Compound	Symmetry	Case	Theory	V/N [Å³ per atom]	measured
HfTaNbC$_{3}$ (hafnium tantalum niobium carbide)	Imm2	-	HSE06	11	-
intermetallic MnRu$_{3}$Al$_{2}$	Cmmm	-	r2SCAN	13	-
In$_{2}$C$_{3}$N$_{6}$	C2/m	+3% uniaxial strain along [100]	PBEsol	12	-
La$_{2}$MgCrO$_{6}$ (lanthanum magnesium chromium oxide)	P$\bar{1}$	-	r2SCAN+U	12	-
Ba$_{2}$IrO$_{3}$ (barium iridium oxide)	Immm	-	r2SCAN	17	-
Hf$_{2}$NbTe$_{2}$ (hafnium niobium telluride)	I4/mmm	-	rVV10	25	-
intermetallic HfZn$_{3}$	R$\bar{3}$m	-	r2SCAN	16	-
intermetallic Ba$_{2}$Ca$_{3}$Al$_{5}$Sn	P$\bar{6}$m2	-	r2SCAN	28	-
C$_{4}$H$_{7}$N$_{3}$O$_{4}$S	P2$_{1}$/c	-	r2SCAN+rVV10	9	volume 9.78 Å³/atom (293 K, diffraction)
UCu$_{2}$As$_{2}$ (uranium copper arsenide)	P$\bar{3}$m1	-	r2SCAN	19	-
Sr$_{2}$Mg$_{2}$PdPtSi$_{4}$	C222	+0.75% biaxial strain in the (100) plane	PBEsol	19	-
Sr$_{6}$Tl$_{2}$Ga$_{9}$Al$_{6}$Ge$_{31}$	R32	-	r2SCAN	23	-
La$_{3}$PdGa$_{5}$O$_{14}$ (lanthanum palladium gallium oxide)	P321	-	r2SCAN	13	-
Rb5Se3	I4/m	-	r2SCAN+rVV10	35	-
Ga3SiCN3	Pmn21	-	r2SCAN	11	-
intermetallic LiAg$_{3}$	Pm$\bar{3}$m	-	PET-MAD-S 1.6 (machine-learned potential)	17	-
InScGaY$_{2}$N$_{5}$	Cm	-	PET-MAD-S 1.6 (machine-learned potential)	15	-
Yb$_{2}$UTaO$_{6}$ (ytterbium uranium tantalum oxide)	C2/m	-	r2SCAN+U	14	-
intermetallic Sc$_{2}$CuAl$_{3}$	R$\bar{3}$m	-	r2SCAN	17	-
Ca$_{4}$PtBiO (calcium platinum bismuth oxide)	I4mm	-	r2SCAN+rVV10	24	-
Sn$_{2}$Sc$_{2}$Te$_{5}$ (tin scandium telluride)	P$\bar{3}$m1	-	vdW-DF2	35	-
Nb$_{2}$GaC (niobium gallium carbide)	R$\bar{3}$m	-	PBEsol	14	-
CdHg$_{4}$Se$_{3}$STe	C222$_{1}$	-2% biaxial strain in the (010) plane	r2SCAN	29	-
Cs$_{2}$PbBr$_{3}$F	Immm	-	r2SCAN+rVV10	37	-